revPBE gives α-Hf (under 4 GPa pressure) a lowest q = 0 optical phonon frequency ν_opt (minus sign if imaginary) of 81.68 cm^-1.
DFT-HSE06 gives RbNb3O8 [Cmcm] a calculated band gap of 4.1 eV.
DFT-PBE predicts that rhombohedral YSi2 [R-3m] has a calculated band gap of 0.0 eV. In the lab, YSi2 (phase not stated) shows a band gap of 0 eV (metallic, no gap).
DFT-r2SCAN gives tetragonal BaTiRh [P4/nmm] a formation energy of -0.4 eV/atom.
r2SCAN+U predicts that tetragonal Sr2MnO4 [I4/mmm] has a largest atom-resolved magnetic moment of 2.55 μB, a magnetization of 0.00 T and a min(E_non-FM) − EFM of -56 meV per magnetic atom. Experimentally, it has an ordered moment of 2.42 μB (K2NiF4 type, for Mn, along c, neutron diffraction).
r2SCAN+rVV10 gives rhombohedral Zn6Sb5 [R-3c] a magnetic moment of 0.0 Bohr magnetons per atom.
MACE-MPA-0 (machine-learned potential) gives C11b Ti2Pd (-1.5% (001) biaxial strain) a lowest q = 0 optical phonon frequency ν_opt (minus sign if imaginary) of 150.2 cm^-1.
rVV10 predicts that a two-dimensional structure of tetragonal SnPb3O4 [I4mm] (layer count 2) has a cleavage energy of 0.5 J/m^2.
r2SCAN+D4 predicts that ZrTeS [P3m1] has a density of 5.06 g/cc and a formation energy ΔEcp relative to the most competing phases of 6 meV atom⁻¹.
DFT (LDA) gives zincite (ZnO) (under 6 GPa pressure) a calculated band gap of 0.9 eV. In experiments on ZnO (P63mc) at ambient pressure, the band gap is 3.3 eV (298 K).
DFT (LDA) predicts that the rhombohedral CoPd(11-20) surface [R-3m] (slab thickness = 8.0 Å) has a N(E) within ~0.2 eV of EF of 1.313 states/eV per atom, a spin polarization near EF of -78.69 % and a largest atomic spin magnetic moment of 2.036 μB.
PBEsol+D3(BJ) predicts that trigonal AuAg2Sn [P-3m1] has a formation energy of 0.0 eV/atom.
DFT-HSE06 predicts that orthorhombic Sr2SnSe4 [Ama2] has a calculated band gap of 2.9 eV.
DFT-PBE predicts that NbVS2 [P-3m1] has a K0 of 144 GPa.
r2SCAN+D4 gives hexagonal ScHS [P-6m2] a smallest energy separation to the next band among states near the valence band maximum of 1.70 eV, a lowest hole effective mass in any crystal direction of 0.12 mₑ, an effective hole mass mh* along the direction of largest mass of 0.93 mₑ and an energy separation between the highest and second-highest valence bands at the VBM k-point of 1.78 eV.
r2SCAN+D4 gives La4O5Cl2 [R-3m] a magnetic moment of 0.0 Bohr magnetons per atom.
DFT-r2SCAN gives cubic Sc2MnGa6 [Fm-3m] a density of 6.08 g/cc, a formation energy ΔEcp relative to the most competing phases of 40 meV atom⁻¹, a cohesive energy per atom of 3.59 eV/atom and a density of states at the Fermi level of 0.26 per eV per atom.
r2SCAN+rVV10 gives trigonal KPt2AlO6 [P-31m] a formation energy of -1.5 eV/atom.
DFT-PBE predicts that KAuF4 [I41/a] has a density of 4.79 g/cc, a formation energy ΔEcp relative to the most competing phases of 45 meV atom⁻¹ and a cohesive energy per atom of 3.19 eV/atom. When KAuF4 (KBrF4 type, I4/mcm) is measured, the density is 5.07 g/cm³ (powder, X-ray density).
DFT-HSE06 gives K2Zn3Se4 [C222] a formation energy of -1.0 eV/atom.
DFT (LDA) gives cubic ZrCoBi [F-43m] a direction-averaged hole mass mh (harmonic mean) of 1.174 mₑ.
r2SCAN+rVV10 gives defect chalcopyrite MnGa2Se4 a largest atom-resolved magnetic moment of 4.27 μB, a magnetization of 0.00 T and a min(E_non-FM) − EFM of -9 meV per magnetic atom. In the lab, it shows an ordered moment of 4.8 μB (for Mn, neutron powder diffraction at 4.2 and 3 K).
DFT (LDA) predicts that the (010) surface of SrSnS3 [Pnma] (5.8 Å film) (remark: doubtful: it includes the strain energy of another functional's geometry) has a γ_surf of 0.8 J/m^2.
HSE06@PBE predicts that the monoclinic ZnSnO3(100) surface [C2/m] (slab thickness = 12.6 Å) has a calculated Eg (direct) of 2.260 eV. Experimentally, bulk ZnSnO3 (R-3) has an optical gap of 3.7 eV (at an unstated temperature, by optical absorption).